Reported measurements

Q: What volume of the conventional unit cell has been measured for Sc2W3O12 (Pbcn, 68 atoms per cell, 11 K, diffraction)?
A: 1237 Å³.

Task: give the experimental result for USbS (ZrSiS type, P4/nmm, Z = 2).
Answer: volume of the conventional unit cell 132.2 Å³

Q: What volume of the conventional unit cell has been measured for Lu5GaS9 (P-1, 30 atoms per cell, 293 K, diffraction)?
A: 714.1 Å³.

Q: What volume of the conventional unit cell has been measured for CsPbI3 (Pnma, 20 atoms per cell, 293 K, diffraction)?
A: 887.8 Å³.

Q: What volume of the conventional unit cell has been measured for ZnF2 (rutile, P42/mnm, Z = 2, diffraction)?
A: 69.35 Å³.

Task: give the experimental result for LuLiO2 (α-RELiO2 (α-FeLiO2 type), I41/amd, 16 atoms per cell).
Answer: volume of the conventional unit cell 190.9 Å³

Task: give the experimental result for Ba10(PO4)6F2 (apatite, P63/m, Z = 1).
Answer: volume of the conventional unit cell 690.3 Å³

Task: give the experimental result for Te (A8 (Se type), hexagonal, P3121, 3 atoms per cell, 298 K).
Answer: volume of the conventional unit cell 102 Å³

Task: give the experimental result for SiC (β (cubic), F-43m, 8 atoms per cell).
Answer: volume of the conventional unit cell 82.88 Å³

Task: give the experimental result for KGe (P-43n, Z = 32).
Answer: volume of the conventional unit cell 2097 Å³

Task: give the experimental result for Zn2Hg2H2S2O11 (Pbcm, 76 atoms per cell, diffraction).
Answer: volume of the conventional unit cell 894.8 Å³

Q: What volume of the conventional unit cell has been measured for PbMoO4 (wulfenite, I41/a, 24 atoms per cell)?
A: 357.7 Å³.

Q: What volume of the conventional unit cell has been measured for ThCo5 (CaCu5 type, P6/mmm, Z = 1)?
A: 86 Å³.

Q: What volume of the conventional unit cell has been measured for Y4Zr3O12 (alloy, R-3, hexagonal axes, Z = 3, neutron diffraction)?
A: 746.2 Å³.

Q: What volume of the conventional unit cell has been measured for Ba10(AsO4)6F2 (apatite, P63/m, Z = 1)?
A: 734.8 Å³.

Task: give the experimental result for LaZnPO (P4/nmm, Z = 2).
Answer: volume of the conventional unit cell 145.4 Å³